Computed values

- AgGe2As3 (space group Cc), conduction-band electrons: HSE06 + spin-orbit coupling thermoelectric power at 600 K and a carrier density of 1e+18 cm⁻³ 18 uV/K, thermoelectric power at 600 K and a carrier density of 1e+19 cm⁻³ 1 uV/K, thermoelectric power at 600 K and a carrier density of 1e+20 cm⁻³ -89 uV/K, thermoelectric power at 600 K and a carrier density of 1e+21 cm⁻³ -39 uV/K
- NiAu2(CN)8·8H2O (space group P-1): r²SCAN+rVV10 V/N 11.7 Å3/atom [measured: volume 12.43 Å³/atom (293 K, diffraction)]
- PdLa (space group Cmcm): DFT-r2SCAN vibrational free energy at 50 K 14 meV atom⁻¹, vibrational free energy at 100 K 5 meV atom⁻¹, vibrational free energy at 200 K -29 meV atom⁻¹, vibrational free energy at 298 K -74 meV atom⁻¹, vibrational free energy at 600 K -259 meV atom⁻¹, vibrational free energy at 1000 K -563 meV atom⁻¹
- In5MgCa4 (space group P4/mmm): DFT-r2SCAN bulk modulus B0 39 GPa
- Al8Cu3Ru (space group Pm-3m), point defect Li_Cu, 1/6 substitution: DFT-HSE06 DOS near EF (about ±0.4 eV) 0.347 states/eV per atom
- ordered Mg0.4Cd0.6O (space group I4/mmm): DFT-r2SCAN lowest zone-centre optic mode frequency (negative when imaginary) 72.10 cm⁻¹
- Cd6TeSe5 (space group P3m1): r²SCAN+rVV10 net magnetic moment μ 0.00 μ_B/atom
- Zr5Si3 on InGaP2(110): r²SCAN with HSE06 band edges (remark: this method failed a lab check: a barrier's change between two contacts on one III–V crystal; this method failed a lab check: a barrier's change between two nitrides or other such compounds on Si or Ge) n-SBH 0.567 eV, p-SBH 1.17 eV
- EuP6N12H4 (space group Fmm2): DFT-r2SCAN site-resolved magnetic moment (Eu) 6.80 μB
- Al2O3 (space group Cm): DFT-r2SCAN ρ 3.26 g/cm^3, cohesive energy per atom 6.40 eV/atom [measured: Al2O3 (phase not stated): density 3.98 g/cm³, cohesive energy 728.32 kcal/mol (0 K)]
- Zn5Pd5Y2 (space group Pmmm): DFT-r2SCAN heat of formation -0.69 eV/atom
- ZnBe3O4 (space group I-42m), at 300 K: DFT-r2SCAN frequency ω at which the normalized cumulative κL of 100 nm grains reaches 50% 182 cm⁻¹, frequency ω at which the normalized cumulative κL of 100 nm grains reaches 90% 492 cm⁻¹